Simulation summary

When PdAgO₃ (Cmmm, #65) is calculated with DFT (r2SCAN) (remark: metallic, and in good metals electrons carry most of the heat), the K/G is 3.87, the vl is 5.68 km s⁻¹, the transverse acoustic velocity is 2.49 km s⁻¹, the mean sound speed is 2.81 km s⁻¹, the Debye characteristic temperature is 368 K and the lower limit of lattice thermal conductivity is 1.1 W m-1 K-1.

When chalcopyrite InCuTe₂ is calculated with r2SCAN+rVV10, the K/G is 2.40, the vl is 3.66 km s⁻¹, the transverse acoustic velocity is 1.89 km s⁻¹, the mean sound speed is 2.12 km s⁻¹, the Debye characteristic temperature is 204 K and the lower limit of lattice thermal conductivity is 0.43 W m-1 K-1. Experiment gives it a longitudinal speed of sound of 3.516 km/s (polycrystal, 295 K, ultrasonic pulse-echo), a transverse speed of sound of 1.853 km/s (polycrystal, 295 K, ultrasonic pulse-echo), a mean speed of sound of 2.072 km/s (polycrystal, 295 K, Debye average of ultrasonic pulse-echo speeds) and a Debye temperature of 191.4 K (T to 0 K limit).